Bi4O7 (P-1), -2% biaxial strain in the (001) plane
functional: GGA-PBEsol
calculated band gap: 1.02 eV
measured: unstrained Bi4O7 (P-1): band gap 1.82 eV (powder, UV-vis diffuse reflectance)

CaFe2O4-type SrIn2O4, at 600 K
functional: r²SCAN
cubic forces at classical thermal displacements percent of harmonic: 23
four phonon percent of heat carrying phonons scattering: 8
tunnelling percent of conductivity: 17

Sr3Pd8Pt (R-3m)
functional: r²SCAN
states at the Fermi level: 0.73 per eV per atom

YScSb2 (R-3m)
functional: r²SCAN+rVV10
mean Bader charge (Y): 1.72 e
mean Bader charge (Sc): 1.59 e
mean Bader charge (Sb): -1.66 e

fluorite-type AuGa2
functional: PBEsol+SOC
phonon-limited resistivity at 300 K: 11.0 μΩ cm
measured: resistivity 13 μΩ cm (295 K, quoted from Jan et al.)

SrAu2Ge2 (P4/nmm)
functional: r²SCAN
mean Bader charge (Sr): 1.45 e
mean Bader charge (Au): -0.84 e
mean Bader charge (Ge): 0.11 e

Sr3Au2Al7 (R-3m)
functional: r²SCAN
states at Fermi level with spin-orbit coupling: 0.42 per eV per atom

KNaTeO3·3H2O(11-20) surface (P31c), top layer H, then O (out of O3H), H, O (out of OH) and H, from the bulk band edges
functional: r²SCAN
surface electron affinity: 1.09 eV

ZrAuSn2 (P4/mmm)
functional: r²SCAN
permittivity at 633 nm (ε1): -2.8
permittivity at 633 nm (ε2): 23

Zr2H3S2 (R3m)
functional: a calculation of the electrons' pair interaction (RPA screening on LDA's bands)
screened Coulomb repulsion μ: 0.54

NbRh5Ge (P4/mmm)
functional: r²SCAN
shear modulus: 112 GPa
Young's modulus: 291 GPa
Poisson ratio: 0.29
density: 10.8 g/cm³
hydrostatic bulk modulus: 233 GPa
universal anisotropy index: 0.36

HfTaAl2 (P4/mmm)
functional: HSE
density of states within about 0.2 eV of the Fermi level: 0.413 states/eV per atom

Sr2Ir3ZnGa4 (P-4m2)
functional: r²SCAN
plasma frequency: 4.13 eV
rms Fermi velocity: 5.31 ×10⁵ m/s
resistivity times mean free path: 15.6 ×10⁻¹⁶ Ω m²
lowest plasma frequency: 3.22 eV
highest plasma frequency: 4.52 eV
resistivity times mean free path along best axis: 12.9 ×10⁻¹⁶ Ω m²

Sr2Y3N3H4 (I4/mmm)
functional: r²SCAN, averaged at 300 K, over all directions
mean hole mass: 0.54 mₑ

LaAlO3/Na0.5Ag0.5TaO3 on Na0.5Ag0.5TaO3(001)
functional: a dielectric-dependent hybrid+SOC
hole barrier from the first layer into the second: -0.439 eV
calculated first layer's gap: 5.333 eV
calculated second layer's gap: 3.476 eV

VSe2 (P6_3/mmc), point defect v_V^{0} (site 1 of 2), 36-atom cell
functional: r²SCAN+D3(BJ)-ATM
density of states within about 0.4 eV of the Fermi level: 0.453 states/eV per atom
spin polarisation near the Fermi level: 23.77 %
net spin moment of the cell: 9.051 μB
largest spin moment on one atom: 1.243 μB

CsYVBr6 (P312)
functional: r²SCAN+U+rVV10
electron density of states mass: 5.6 m_e
effective density of conduction states at 300 K: 3.3e+20 per cm³
distance to the next conduction band of its spin: 0.00 eV
distance to the conduction bottom of the other spin: 0.05 eV
hole mass: 33 m_e
hole density of states mass: 13 m_e

Sn3TeSe8 (R-3m)
functional: r²SCAN+rVV10
field gradient Vzz (Sn): -0.29 ×10²¹ V/m²
field gradient's asymmetry (Sn): 0.73
field gradient Vzz (Te): 1.30 ×10²¹ V/m²
field gradient's asymmetry (Te): 0.00

Li2Ba2US5 (C2/m)
functional: r²SCAN
rms displacement at 298 K (Li, a): 0.129 Å
rms displacement at 298 K (Li, b): 0.125 Å
rms displacement at 298 K (Li, c): 0.119 Å
rms displacement at 298 K (Ba, a): 0.109 Å
rms displacement at 298 K (Ba, b): 0.092 Å
rms displacement at 298 K (Ba, c): 0.130 Å

CuTi4V7O28 (P1)
functional: r²SCAN
bulk modulus: 46 GPa

Cd3TeSe2 (Fdd2)
functional: r²SCAN+rVV10
highest phonon frequency: 200 cm-1
highest longitudinal phonon frequency at gamma: 200 cm-1
mean phonon frequency: 116 cm-1
Debye temperature of the mean phonon frequency: 222 K
widest phonon gap: 8 cm-1
zero point energy: 21.5 meV/atom

rock-salt SrSe, point defect As_Se, in the growth that favours it most
functional: r²SCAN+rVV10 with HSE06 band edges
formation energy with Fermi level at valence band top (charge +3): 0.80 eV
formation energy with Fermi level at valence band top (charge +2): 0.87 eV
formation energy with Fermi level at valence band top (charge +1): 0.53 eV
formation energy with Fermi level at valence band top (charge 0): 0.97 eV
formation energy with Fermi level at valence band top (charge -1): 2.24 eV

TaMoNiAl (F-43m)
functional: SOGGA11
lowest optical phonon at the zone centre (negative if imaginary): 155.8 cm⁻¹

AuSnIrS3(011) surface (Cmcm), top layer S, then S and SnS
functional: r²SCAN
work function: 5.34 eV